crystal & space group & case & theory & result & measured \\
\hline
PaOs$_{2}$ & #227 & - & r2SCAN meta-GGA & volume 17.9 Å³ per atom & - \\
Ag$_{2}$PdAuBr$_{6}$ & #1 & - & HSE06 hybrid DFT & calculated least direct gap 1.15 eV; calculated band gap with spin-orbit coupling 1.08 eV & - \\
Ca$_{2}$RuZn$_{6}$ & #164 & - & r2SCAN meta-GGA & field gradient Vzz (Ca) 1.67 ×10²¹ V/m²; field gradient's asymmetry (Ca) 0.00; quadrupole coupling size (Ca) 1.65 MHz; highest NQR line (Ca) 0.353 MHz; field gradient Vzz (Ru) 1.15 ×10²¹ V/m²; field gradient's asymmetry (Ru) 0.00 & - \\
InGaZnO4 & P2/m & Hf on In's site next to a vacancy of Zn, an ordered alloy & r2SCAN meta-GGA & binding energy (positive if they attract) (Hf_In(+1) + v_Zn(-2) → Hf_In–v_Zn(-1)) 0.92 eV & - \\
Ba$_{2}$W$_{2}$N$_{5}$ & #12 & - & r2SCAN meta-GGA & electrons per atom (filled shells, Ba 5p) 5.9; band centre from the Fermi level (filled shells, Ba 5p) -14.22 eV; electrons per atom (filled shells, W 5d) 3.7; band centre from the Fermi level (filled shells, W 5d) -5.47 eV; electrons per atom (filled shells, N 2p) 4.2; band centre from the Fermi level (filled shells, N 2p) -4.60 eV & - \\
Mg2PN3 & Cmc21 & - & DD-RSH-CAM & calculated smallest direct gap 6.935 eV & - \\
KAsF$_{6}$ (potassium hexafluoroarsenate) & #12 & (001) facet, 8.4 Å film & DFT-LDA & surface electron affinity 4.45 eV & - \\
FeTa$_{2}$S$_{6}$ & #12 & neutral tantalum vacancy ($\mathrm{V_{Ta}}$), 27-atom cell, from the pure elements & rVV10 & formation energy 5.48 eV & - \\
Ba$_{8}$Cr$_{3}$N$_{8}$ & #12 & - & r2SCAN meta-GGA & nearest neighbours (Cr–N) 1.70 Å; nearest neighbours (Ba–N) 2.67 Å & - \\
Ca$_{6}$AuSb$_{2}$ & #189 & - & r2SCAN+rVV10 & field gradient Vzz (Sb) 0.93 ×10²¹ V/m²; field gradient's asymmetry (Sb) 0.00; quadrupole coupling size (Sb) 12.2 MHz; highest NQR line (Sb) 3.67 MHz & - \\
Na2MnGe2Se6 & I4/mcm & - & r2SCAN meta-GGA & lattice constant a 7.871 Å; lattice constant c 19.107 Å & a = 7.772, c = 19.077 Å (153 K, diffraction) \\
Pd$_{12}$Pt$_{3}$Ag & #123 & - & r2SCAN meta-GGA & mean Bader charge (Pd) 0.04 e; mean Bader charge (Pt) -0.22 e; mean Bader charge (Ag) 0.14 e & - \\